DFT-PBEsol run on WC-type molybdenum mononitride in P-6m2 finished: elastic shear modulus = 186 GPa, Young's modulus of elasticity = 480 GPa; vs experiment: MoN (P63mc): shear modulus 190 GPa (ultrasonic sound velocities)
DFT-r2SCAN run on TiTa3C4 in Pm-3m finished: elastic shear modulus = 233 GPa, Young's modulus of elasticity = 564 GPa
r2SCAN+rVV10 run on LaBiTe in Pnma finished: elastic shear modulus = 33.0 GPa, Young's modulus of elasticity = 82.7 GPa, Poisson coefficient = 0.25, crystallographic density Dx = 8.04 g/cc, bulk modulus = 55.1 GPa, universal anisotropy = 0.39
DFT-r2SCAN run on KBi(NO3)Cl3 in P21/c finished: elastic shear modulus = 8.7 GPa, Young's modulus of elasticity = 22.8 GPa, Poisson coefficient = 0.31, crystallographic density Dx = 3.72 g/cc, bulk modulus = 19.4 GPa, universal anisotropy = 0.63